## SeO2 (selenolite, P42/mbc, 24 atoms per cell, 299 K, X-ray diffraction)
Experimental results
volume of the unit cell: 354 Å³

## LiAsO3 (trigonal, R-3, hexagonal axes, 30 atoms per cell)
Experimental results
volume of the unit cell: 284 Å³

## CuFeO2 (delafossite, R-3m, hexagonal axes, Z = 3)
Experimental results
volume of the unit cell: 136 Å³

## LaAlO3 (perovskite, Pm-3m, Z = 1)
Experimental results
volume of the unit cell: 54 Å³

## UAs (face-centred cubic, Fm-3m, Z = 4)
Experimental results
volume of the unit cell: 193 Å³

## ThP (NaCl type, Fm-3m, Z = 4, P-deficient)
Experimental results
volume of the unit cell: 198 Å³

## BaHo2Te4 (Pnma, Z = 4, single crystal, 153 K, single-crystal X-ray diffraction)
Experimental results
volume of the unit cell: 972 Å³

## MgSiP2 (chalcopyrite, I-42d, 16 atoms per cell, 298 K)
Experimental results
volume of the unit cell: 331 Å³